Calculated properties

## YLu₃Ni₄Sb₄ (space group P-43m, No. 215)
GGA-PBEsol results
coefficient of linear expansion at 300 K averaged over the three principal axes: 10.34 ppm/K
overall Grueneisen parameter (T = 300 K): 1.652
isobaric heat capacity Cp at T = 300 K: 290.4 J/(mol K)
standard entropy at 298.15 K: 422.4 J/(mol K)

## NiAs-type PtSn (space group P63/mmc), at 2 GPa
GGA-PBEsol results
lowest Γ-point phonon frequency excluding acoustic modes (imaginary reported as negative): 80.22 cm⁻¹
coefficient of linear expansion at 300 K averaged over the three principal axes: 8.577 ppm/K
linear thermal expansion coefficient perpendicular to the c axis at 300 K: 9.336 ppm/K
linear thermal expansivity along c at 300 K: 7.061 ppm/K
overall Grueneisen parameter (T = 300 K): 1.963
isobaric heat capacity Cp at T = 300 K: 49.56 J/(mol K)
experimental value: PtSn (P63/mmc) at ambient pressure: heat capacity 50.2 J/(mol K) (298.15 K)

## cadmium sulphide (CdS) (space group P6₃mc, No. 186)
GGA-PBEsol results
standard entropy at 298.15 K: 72.82 J/(mol K)
experimental value: CdS (wurtzite, P63mc): standard entropy 71 J/(mol K) (298 K)

## wurtzite aluminum phosphide (AlP)
r2SCAN, quasi-harmonic to first order, at constant pressure results
r2SCAN isobaric heat capacity at 300 K: 41.0 J/(mol K)
experimental value: AlP (zincblende, F-43m): heat capacity 42 J/(mol K) (298.15 K)

## hexagonal close-packed osmium (Os), P = 6 GPa
GGA-PBE results
lowest Γ-point phonon frequency excluding acoustic modes (imaginary reported as negative): 165.0 cm⁻¹
coefficient of linear expansion at 300 K averaged over the three principal axes: 4.708 ppm/K
linear thermal expansion coefficient perpendicular to the c axis at 300 K: 4.201 ppm/K
linear thermal expansivity along c at 300 K: 5.721 ppm/K
overall Grueneisen parameter (T = 300 K): 2.174
isobaric heat capacity Cp at T = 300 K: 24.25 J/(mol K)
experimental value: Os (close-packed, P63/mmc) at ambient pressure: Grüneisen parameter 2; Os (hcp, P63/mmc) at ambient pressure: linear thermal expansion coefficient 4.6 10⁻⁶/K (273 to 373 K), linear thermal expansion coefficient 4.9 10⁻⁶/K (in the basal plane), linear thermal expansion coefficient 5.8 10⁻⁶/K (along c, 323 K), heat capacity 24.7 J/(mol K) (273 K)

## Hf₃TaB₈ (space group P6/mmm, No. 191)
PET-OMAD-S (machine-learned potential) results
coefficient of linear expansion at 300 K averaged over the three principal axes: 6.621 ppm/K
overall Grueneisen parameter (T = 300 K): 1.562
isobaric heat capacity Cp at T = 300 K: 202.3 J/(mol K)
standard entropy at 298.15 K: 183.6 J/(mol K)

## SrPb₃Se₄ (space group Pm-3m, No. 221)
GGA-PBEsol results
coefficient of linear expansion at 300 K averaged over the three principal axes: 21.00 ppm/K
overall Grueneisen parameter (T = 300 K): 2.272
isobaric heat capacity Cp at T = 300 K: 204.40 J/(mol K)
standard entropy at 298.15 K: 390.48 J/(mol K)

## scandium fluoride (ScF3) (space group Fd-3m, No. 227)
PET-OMAD, quasi-harmonic to first order, at constant pressure (on a structure that the potential relaxed and DFT didn't) results
heat capacity at constant pressure at 300 K by a learned potential: 84.0 J/(mol K)
experimental value: ScF3 (Pm-3m): heat capacity 83.7 J/(mol K) (298.15 K)

## MgCu₄P₂ (space group P4₂/mnm, No. 136)
a learned potential, quasi-harmonic to first order, at constant pressure, on a structure that the potential relaxed and DFT didn't results
heat capacity at constant pressure at 300 K by a learned potential: 168.0 J/(mol K)

## silver (Ag) (space group Fm-3m, No. 225)
PET-OMAD-S (machine-learned potential) results
coefficient of linear expansion at 300 K averaged over the three principal axes: 17.00 ppm/K
overall Grueneisen parameter (T = 300 K): 2.364
isobaric heat capacity Cp at T = 300 K: 25.12 J/(mol K)
standard entropy at 298.15 K: 40.65 J/(mol K)
experimental value: linear thermal expansion coefficient 20 10⁻⁶/K (273 to 373 K), Grüneisen parameter 2.4 (fcc, 298 K, from expansion, compressibility and heat capacity), heat capacity 25.9 J/(mol K) (average value), standard entropy 10.2 cal/(mol K) (298 K, heat capacity integration)

## ordered Zr₂.₅Ti₀.₅Tc₂ (space group P4/mmm, No. 123)
a learned potential, harmonic, on a structure that the potential relaxed and DFT didn't results
first phononic band gap edge ratio from a machine-learned interatomic potential (upper/lower, 1 when there is no gap): 1.08
ZPE (MLIP): 29.5 meV atom⁻¹
vibrational entropy at 298 K from a machine-learning potential: 168.0 J/(mol K)

## ReOs2Sn3As4 (space group I4/mmm), element: Sn
a learned potential, harmonic, on a structure that the potential relaxed and DFT didn't results
first phononic band gap edge ratio from a machine-learned interatomic potential (upper/lower, 1 when there is no gap): 1
ZPE (MLIP): 31.6 meV atom⁻¹
vibrational entropy at 298 K from a machine-learning potential: 322 J/(mol K)
Sn-projected average phonon frequency ⟨ω⟩ (ML potential): 148 cm⁻¹
MLIP-predicted per-axis RMS thermal displacement of Sn atoms at 298 K: 0.065 angstrom

## ε-NiIn (space group P6/mmm, No. 191)
PET-OMat, by thermodynamic integration results
Tm (universal MLIP): 1113 K
heat of fusion by a universal potential: 40.2 kJ/mol
ΔV_fus/V from a universal MLIP: 2.1 %

## RbSr₂LuSi₂O₈ (space group P-3, No. 147)
a learned potential, quasi-harmonic to first order, at constant pressure, on a structure that the potential relaxed and DFT didn't results
heat capacity at constant pressure at 300 K by a learned potential: 263 J/(mol K)

## ErMgGa₃ (space group Imma, No. 74)
PBEsol, harmonic, at constant volume results
harmonic Cv(298 K) from PBEsol: 119.0 J/(mol K)

## ordered ZnTe₀.₂₅Se₀.₇₅ (space group P-43m, No. 215)
GGA-PBEsol results
coefficient of linear expansion at 300 K averaged over the three principal axes: 7.635 ppm/K
overall Grueneisen parameter (T = 300 K): 0.838
isobaric heat capacity Cp at T = 300 K: 47.82 J/(mol K)
standard entropy at 298.15 K: 75.10 J/(mol K)
linear birefringence (e-ray index minus o-ray index): 0.000

## HfRhSb (space group P6₃mc, No. 186), element: Sb
PBEsol, harmonic results
upper bound over lower bound of the lowest phononic bandgap from DFT-PBEsol (taken as 1 without a gap): 1.08
ZPE (PBEsol): 26.4 meV atom⁻¹
phonon entropy at 298 K calculated with the PBEsol functional: 110.7 J/(mol K)
Sb-projected mean phonon frequency from PBEsol: 157 cm⁻¹
Sb-sublattice mean force constant with the PBEsol functional: 198 N/m

## TiGeO₄ (space group P2/c, No. 13)
PBEsol, harmonic results
upper bound over lower bound of the lowest phononic bandgap from DFT-PBEsol (taken as 1 without a gap): 1
ZPE (PBEsol): 75.4 meV atom⁻¹
phonon entropy at 298 K calculated with the PBEsol functional: 90.6 J/(mol K)
harmonic Cv(298 K) from PBEsol: 108.0 J/(mol K)

## rock salt lithium bromide (LiBr) (space group Fm-3m, No. 225), P = 5 GPa
GGA-PBE results
coefficient of linear expansion at 300 K averaged over the three principal axes: 25.12 ppm/K
overall Grueneisen parameter (T = 300 K): 1.648
isobaric heat capacity Cp at T = 300 K: 47.82 J/(mol K)
standard entropy at 298.15 K: 64.24 J/(mol K)
experimental value: LiBr (Fm-3m) at ambient pressure: Grüneisen parameter 1.7 (298 K, thermal expansion), standard entropy 74.27 J/(mol K) (298.15 K); LiBr (NaCl type, Fm-3m) at ambient pressure: linear thermal expansion coefficient 50 10⁻⁶/K; LiBr (rock salt, Fm-3m) at ambient pressure: heat capacity 49 J/(mol K) (295 K)

## LiIr (space group P-6m2, No. 187)
PET-OMAD-S (machine-learned potential) results
lowest Γ-point phonon frequency excluding acoustic modes (imaginary reported as negative): 189.9 cm⁻¹
coefficient of linear expansion at 300 K averaged over the three principal axes: 12.27 ppm/K
linear thermal expansion coefficient perpendicular to the c axis at 300 K: 5.545 ppm/K
linear thermal expansivity along c at 300 K: 25.71 ppm/K
overall Grueneisen parameter (T = 300 K): 1.791
isobaric heat capacity Cp at T = 300 K: 44.20 J/(mol K)

## strontium hexaboride (SrB6) (space group Pm-3m, No. 221)
GGA-PBEsol results
lowest Γ-point phonon frequency excluding acoustic modes (imaginary reported as negative): 161.9 cm⁻¹
coefficient of linear expansion at 300 K averaged over the three principal axes: 4.640 ppm/K
overall Grueneisen parameter (T = 300 K): 0.987
isobaric heat capacity Cp at T = 300 K: 94.71 J/(mol K)
standard entropy at 298.15 K: 80.99 J/(mol K)
experimental value: linear thermal expansion coefficient 6.7 10⁻⁶/K (293 to 1073 K)

## sodium tetrafluoroaluminate (NaAlF4) (space group Pnma, No. 62)
a learned potential, harmonic, at constant volume, on a structure that the potential relaxed and DFT didn't results
harmonic heat capacity at 298 K by a learned potential: 117.6 J/(mol K)

## Be₂PdS₃ (space group P-4m2, No. 115)
PBEsol, harmonic, at constant volume results
harmonic Cv(298 K) from PBEsol: 115.8 J/(mol K)

## rock salt rubidium iodide (RbI) (space group Fm-3m, No. 225)
GGA-PBEsol results
coefficient of linear expansion at 300 K averaged over the three principal axes: 42.01 ppm/K
overall Grueneisen parameter (T = 300 K): 1.648
isobaric heat capacity Cp at T = 300 K: 52.64 J/(mol K)
standard entropy at 298.15 K: 118.24 J/(mol K)
experimental value: linear thermal expansion coefficient 38 10⁻⁶/K (NaCl structure, 300 K, X-ray diffraction), Grüneisen parameter 1.5 (expansion), heat capacity 12.5 cal/(mol K) (298 K), standard entropy 118 J/(mol K) (298.15 K, evaluated compilation)